{"formula": "tetragonal scheelite BiVO4", "sg": "I41/a", "case": "at T = 300 K", "xc": "r²SCAN", "median free path (heat carriers) [nm]": 1.0, "median speed (heat carriers) [km/s]": 2.0, "median lifetime (heat carriers) [ps]": 0.50}
{"formula": "Sc2Se", "sg": "Pnma", "xc": "r²SCAN", "volume [Å³ per atom]": 20.5}
{"formula": "CeFe2Al8", "sg": "Pbam", "xc": "r²SCAN", "volume [Å³ per atom]": 16.3}
{"formula": "AcSCl", "sg": "F-43m", "case": "(331) surface", "xc": "r2SCAN+rVV10", "surface energy [J/m²]": 0.61}
{"formula": "PdSi/Si(110), with Al segregated at the interface", "xc": "r2SCAN with HSE06 band edges", "remark": "this method failed its lab check", "electron barrier [eV]": 0.64, "hole barrier [eV]": 0.48}
{"formula": "CoFe2F8", "sg": "I-42m", "xc": "r2SCAN+U", "electron density of states mass [m_e]": 48, "effective density of conduction states at 300 K [per cm³]": 8.3e+21, "distance to the next conduction band of its spin [eV]": 0.00, "hole density of states mass [m_e]": 23, "effective density of valence states at 300 K [per cm³]": 2.7e+21, "distance to the next valence band of its spin [eV]": 0.06}
{"formula": "Zr2FeGa8", "sg": "P4/mmm", "xc": "r²SCAN", "field gradient Vzz (Zr) [×10²¹ V/m²]": -1.28, "field gradient's asymmetry (Zr)": 0.00, "quadrupole coupling size (Zr) [MHz]": 5.45, "highest NQR line (Zr) [MHz]": 1.63, "field gradient Vzz (Fe) [×10²¹ V/m²]": 1.51, "field gradient's asymmetry (Fe)": 0.00}
{"formula": "Na3TlY2O6", "sg": "C2/m", "xc": "r²SCAN", "field gradient Vzz (Tl) [×10²¹ V/m²]": 9.18, "field gradient's asymmetry (Tl)": 0.08, "field gradient Vzz (Y) [×10²¹ V/m²]": 4.78, "field gradient's asymmetry (Y)": 0.00}
{"formula": "BiPO4", "sg": "C2/c", "xc": "HSE", "calculated band gap [eV]": 4.87, "experiment": "BiPO4 (P21/c): band gap = 4.49 eV (powder, diffuse reflectance)"}
{"formula": "Y2Pt6Si", "sg": "R-3m", "xc": "r²SCAN", "energy of formation [eV per atom]": -1.18}
{"formula": "C7H7IO", "sg": "Pca21", "xc": "r2SCAN+rVV10", "electron density of states mass [m_e]": 4.8, "effective density of conduction states at 300 K [per cm³]": 2.6e+20, "distance to the next conduction band [eV]": 0.00, "hole mass [m_e]": 4.2, "hole density of states mass [m_e]": 6.5, "effective density of valence states at 300 K [per cm³]": 4.2e+20}
{"formula": "CaHf(SO4)3", "sg": "R3c", "xc": "r²SCAN", "nearest neighbours (S–O) [Å]": 1.44, "nearest neighbours (Hf–O) [Å]": 2.06, "nearest neighbours (Ca–O) [Å]": 2.29}
{"formula": "M'-YTaO4", "sg": "P2/c", "case": "+2% biaxial strain in the (100) plane, other dimensions held", "xc": "r²SCAN", "lowest optical phonon at the zone centre (negative if imaginary) [cm⁻¹]": 97.59, "mean electronic relative permittivity": 4.254, "long-wavelength refractive index (mean over directions)": 2.063}
{"formula": "MgNiCoF6", "sg": "P-31c", "case": "at T = 600 K", "xc": "r2SCAN+U", "lattice thermal conductivity within one 100 nm grain (a) [W/(m K)]": 3.5, "lattice thermal conductivity within one 100 nm grain (b) [W/(m K)]": 3.5, "lattice thermal conductivity within one 100 nm grain (c) [W/(m K)]": 3.1}
{"formula": "tetradymite-type Sb2Te2Se", "xc": "r2SCAN+rVV10", "electron mass (in the ab plane) [m_e]": 0.12, "electron mass (along c) [m_e]": 0.13}
{"formula": "La3Ag4Al2", "sg": "C2/m", "xc": "r²SCAN", "volume [Å³ per atom]": 24.5}